Computed values

At the Boltzmann equation in PET-MAD, on a structure that the potential relaxed and DFT didn't level, RbSrSb (P63/mmc) (temperature: 300) shows a proportion of lattice thermal conductivity due to interband phonon tunnelling at 300 K (Boltzmann transport, machine-learned interatomic potential) of 8 %, a fractional four-phonon scattering rate Γ4/Γ_tot of heat-carrying phonons at 300 K from the Boltzmann transport equation (BTE) using an ML interatomic potential of 16 % and a phonon mean free path at 50% cumulative lattice thermal conductivity at 300 K (BTE, machine-learning potential) of 13.3 nm.
According to GGA-PBEsol, Cs4HfZrI12 (R-3m) (remark: without LO-TO splitting) has a highest-frequency Γ mode without LO–TO splitting of 198 cm-1.
According to r²SCAN, KMo2Br5F2 (C2) has a maximum altermagnetic spin splitting of 0.14 eV, an average altermagnetic (AM) splitting of opposite-spin bands of 0.024 eV and a stabilization energy of the best altermagnetic state over the best non-altermagnetic state of 0.5 meV per magnetic atom.
According to r2SCAN0, ordered Rb0.25Li0.75F (P-62c) has a calculated minimum direct band gap of 9.27 eV, a theoretical density of 2.65 g cm⁻³ and a formation energy ΔEcp relative to the most competing phases of 49 meV/atom.
According to r2SCAN+rVV10, RbSCN (Cm) has a theoretical density of 2.59 g cm⁻³, a formation energy ΔEcp relative to the most competing phases of 48 meV/atom and a cohesive energy (E_coh) of 4.62 eV atom⁻¹.
At the HSE06@PBE level, the (1 0 0) face of InAl2PAs2 (I-4m2) (6.1-Å-thick slab) shows a valence band maximum below the vacuum level of 5.51 eV.
According to GGA-PBE, ordered Sc0.5Al0.5N (P-4m2) ((001)-plane biaxial strain: -1.6%) has a strain-induced change in total energy of 4.064 meV/atom and a mean in-plane stress (negative in compression) of -3.177 GPa.
According to GGA-PBEsol, tetragonal Pt2Si ((001)-plane biaxial strain: -0.5%) has an ab-plane ρ × λ of 17.04 10⁻¹⁶ Ω m², a product of resistivity and electron mean free path along the c direction of 6.233 10⁻¹⁶ Ω m², a strain-induced change in total energy of 0.887 meV/atom and a mean in-plane stress (negative in compression) of -1.827 GPa.
According to r²SCAN, La2AlRhO6 (R-3) has a frequency of the most intense infrared-active mode of 426 cm-1, an integrated molar absorption coefficient of the strongest IR line of 3171 km/mol per formula unit, a volume-normalized sum of all IR mode intensities of 79.05 km/mol per Å³, an IR intensity ratio I_max/ΣI of 34 % and a highest zone-centre vibrational wavenumber excluding the longitudinal-optical (LO) shift of 734 cm-1.
At the r²SCAN level, ThRu2SiC (Cmcm) shows a solar absorptance αs (flat surface) of 47 %, a localized surface plasmon resonance quality factor −ε1/ε2 at 532 nm of 0.00, a R(532 nm) of 49 %, a visible light transmission (VLT) at 10 nm film thickness of 23 %, a reflectance difference between polarizations at 532 nm of 11 points and a second-highest principal plasma energy divided by the highest of 0.71.
At the HSE06, with the vacuum from r2SCAN+rVV10 level, the (10-14) surface of CdAl2O(BO3)2 (R32) shows a surface HSE06 ionisation potential (IP) of 8.56 eV and a surface HSE06 electron affinity of 3.09 eV.
At the PET-OMat-S (machine-learned potential) level, NaN3 (R-3m) (started as R-3m) shows a bulk modulus of 24 GPa. In experiments on NaN3 (C2/m), the bulk modulus is 17.56 GPa (equation of state).
At the r²SCAN level, Li2GdAu4 (I4/mmm) shows an E_form of -0.68 eV atom⁻¹.
According to r²SCAN, MoO(OH) (Pmn21) has a maximum local magnetic moment of 1.39 μ_B, a saturation magnetization of 0.00 T and an energy of the lowest non-ferromagnetic order relative to the ferromagnetic state of -324 meV per magnetic atom.
According to rev-vdW-DF2, ordered TiSe1.5Te0.5 (P3m1) has an electronic density of states near the Fermi level (within about 0.4 eV) of 0.601 states/eV per atom.
At the r²SCAN level, KY(CO3)F2 (R3m) shows a theoretical density of 3.11 g cm⁻³, a formation energy ΔEcp relative to the most competing phases of 77 meV/atom and a cohesive energy (E_coh) of 5.74 eV atom⁻¹.